First-principles data

Q: What does DFT-PBEsol give for W2InCsO8 (space group P-3m1) (-3% biaxial strain parallel to (10-10), zero out-of-plane strain)?
A: The lowest zone-center optical phonon frequency (negative if imaginary) is -69.56 cm^-1, the average ε_∞ is 2.962 and the static refractive index n(0) averaged over directions is 1.721.

Task: estimate the r²SCAN+U result for PuLiCs2Cl6 (space group Fm-3m).
Answer: Bader volume averaged over Cs sites 38.3 Å^3, Bader volume averaged over Li sites 3.8 Å^3, Bader volume averaged over Pu sites 19.9 Å^3 and Bader volume averaged over Cl sites 33.3 Å^3

Task: estimate the DFT-PBEsol result for Cs3F2I (space group P-3m1).
Answer: ΔE_f -2.3 eV per atom

Task: estimate the r²SCAN+U result for CrSiO3 (space group C2/c).
Answer: calculated V(∂E_g^dir/∂V) 5.88 eV, d ln M/d ln V 0.06 and hydrostatic bulk modulus 82.5 GPa

Q: What does r²SCAN with HSE06 band edges give for Al on Hf's site in α-NaFeO2-type SrHfN2 (space group R-3m) (in the growth that favours it most)?
A: The formation energy (E_F = E_g/2) is 3.06 eV.

Q: What does DFT-r2SCAN give for the zinc-tellurium pair (Zn_Ga–Te_P) in GaP?
A: The E(d = 4.52 Å) − E(nearest pair) for q = 0 (lowest found) is 0.23 eV.

Q: What does DFT-r2SCAN give for Sn3AgBa2 (space group Fmmm)?
A: The CIELAB lightness L* is 74, the redness (a*) is 1, the colour coordinate b* is 6 and the metric chroma C*_ab is 6.

Q: What does DFT-r2SCAN give for CaGd2O4 (space group Pnma) (at 300 K)?
A: The median heat-carrier speed in the least thermally conductive direction is 1.9 km s⁻¹ and the median heat-carrier lifetime in the least thermally conductive direction is 9.5 ps.

Task: estimate the DFT-HSE06 result for the chlorine-chlorine pair (Cl_S–Cl_S) in zinc blende ZnS (space group F-43m) (remark: the host may rearrange around Cl_S–Cl_S(0)).
Answer: metastable (+/0) charge transition level above the VBM 2.36 eV and metastable (+/0) charge transition level below the CBM 1.02 eV

Task: estimate the r²SCAN+U+rVV10 shifted to the HSE06 gap result for MnBiFrCl6 (space group P312).
Answer: n_∞ 1.77, ε_inf 3.15, optical constant n at 589 nm 1.82, zero-frequency electronic birefringence Δn(0) 0.027, birefringence at 589 nm 0.033 and Abbe number V_d 25

Q: What does DFT-r2SCAN give for Ca3Ga4 (space group Immm)?
A: The absorption cross section per particle volume (C_abs/V) for a small sphere immersed in water, 400 to 700 nm is 21 μm²/μm³ and the absorption cross section per particle volume (C_abs/V) for a small sphere immersed in water, 700 to 1350 nm is 7.7 μm²/μm³.

Task: estimate the DFT-r2SCAN result for Ho3Cu3AlSi2 (space group P-62m) (remark: 4f moments left out).
Answer: net spin moment 0.0 μB/atom

Task: estimate the DFT (LDA) result for AlIn2SbAs2 (space group P-3m1).
Answer: density of electronic states g(E) within roughly 0.2 eV on either side of the Fermi level 0.473 states/eV per atom

Q: What does DFT-r2SCAN give for TaNiRhPd (space group Pmmm)?
A: The CIELAB lightness L* is 83, the redness (a*) is 0.00, the colour coordinate b* is 0.00 and the metric chroma C*_ab is 0.00.

Task: estimate the DFT-r2SCAN result for ordered GeSe0.2S0.8 (space group C2/m).
Answer: Bader volume averaged over Ge sites 16.8 Å^3, Bader volume averaged over Se sites 25.5 Å^3 and Bader volume averaged over S sites 23.2 Å^3

Task: estimate the DFT-r2SCAN result for GaCd2AgS4(010) surface (space group Pmn2_1) (Cd2S2-terminated, with GaS beneath, from the bulk band edges).
Answer: CBM depth below vacuum 4.6 eV

Task: estimate the HSE06 + spin-orbit coupling result for holes in PtGeS (space group Pca21).
Answer: Seebeck coefficient at 600 K and a carrier concentration of 1e+18 cm⁻³ 660 uV/K, Seebeck coefficient at 600 K and a carrier concentration of 1e+19 cm⁻³ 462 uV/K, Seebeck coefficient at 600 K and a carrier concentration of 1e+20 cm⁻³ 273 uV/K and Seebeck coefficient at 600 K and a carrier concentration of 1e+21 cm⁻³ 113 uV/K

Task: estimate the rigid-ion Morse (force field) result for Zn7CaO8 (space group P3m1) (remark: without LO-TO splitting).
Answer: highest optical phonon frequency at Γ 686 cm^-1

Q: What does PET-OMat-S (machine-learned potential) give for IrLu (space group P6_3/mmc)?
A: The cell volume per atom is 22 A^3/atom.
Experimentally, IrLu (Pm-3m) has a volume of 18.50 Å³/atom (diffraction).

Q: What does r²SCAN+U+rVV10 give for Mn5Te4O12Cl2 (space group P2_1/c)?
A: The saturation magnetic polarisation J_s is 0.16 T.

Task: estimate the DFT-HSE06 result for Ga2Sn7O6 (space group C2/m) (remark: doubtful: it includes the strain energy of another functional's geometry).
Answer: ΔE_f -0.7 eV per atom

Q: What does r²SCAN with HSE06 band edges give for Cl on O's site in TiSn9O20 (space group C2/m) (site 4i at 0.06 0 0.25) (remark: further charges may be stable)?
A: The zero-phonon line energy E_ZPL for capture of a hole by the defect with charge 0 is 2.87 eV, the reorganization energy for hole capture by the q = 0 defect is 0.78 eV, the mean phonon energy of the q → q + 1 hole-capture transition with q = 0 is 73 meV, the lower-bound estimate of the Huang–Rhys parameter S for hole trapping in charge state 0 is 10.7, the classical barrier for nonradiative hole capture in charge state 0 is 1.39 eV and the vertical emission energy for radiative hole capture by the 0 state is 2.09 eV.

Task: estimate the DFT-HSE06 result for Ni5Ga3 (space group Cmmm).
Answer: ΔE_f -0.4 eV per atom

Task: estimate the DFT-r2SCAN result for AgOF (space group P-1).
Answer: energy above the ground-state hull 48 meV per atom, cohesive energy 2.93 eV per atom and theoretical density 5.28 g cm⁻³

Task: estimate the SevenNet-l3i5 (machine-learned potential) result for Tb2O2Se (space group I4/mmm).
Answer: cell volume per atom 18 A^3/atom

Task: estimate the DFT-r2SCAN result for AlSc3O(111) surface (space group Pm-3m) (O-terminated, with Sc3Al beneath).
Answer: work function Φ 4.4 eV

Task: estimate the r²SCAN+D3(BJ) result for RbAuF4 (space group P4/mmm).
Answer: calculated band gap 0.0 eV

Task: estimate the DFT-r2SCAN result for CuMnP2O8 (space group P2_1/m).
Answer: calculated minimum direct band gap 0.83 eV

Task: estimate the r²SCAN shifted to the HSE06 gap result for Mn2SrP2 (space group I4/mmm).
Answer: n_∞ 3.40, ε_inf 11.6, optical constant n at 589 nm 3.64, zero-frequency electronic birefringence Δn(0) 0.061, birefringence at 589 nm 0.015 and E_onset (direct absorption, α = 1/μm) 1.32 eV

Task: estimate the DFT-r2SCAN result for Y8As3PS3 (space group R-3m).
Answer: shear modulus μ 52.3 GPa, Young's modulus 129 GPa, Poisson ratio 0.23, theoretical density 4.88 g cm⁻³, hydrostatic bulk modulus 80.4 GPa and universal anisotropic index 0.49

Q: What does r²SCAN with HSE06 band edges give for fluorine on the oxygen site (F_O) in Al4BaO7 (space group Pnma) (Wyckoff 4c, x = 0.34, y = 0.25, z = 0.71, in the chemical potential limit that most favors the defect) (remark: further charges may be stable)?
A: The formation energy (E_F = E_g/2) is -0.64 eV.

Q: What does r²SCAN+U give for PuK2Cl5 (space group Pnma)?
A: The EFG tensor eigenvalue V_zz for K is 0.85 ×10²¹ V/m², the K quadrupolar asymmetry parameter η_Q is 0.96, the K NQCC (absolute value) is 1.23 MHz and the highest-frequency K NQR line is 0.705 MHz.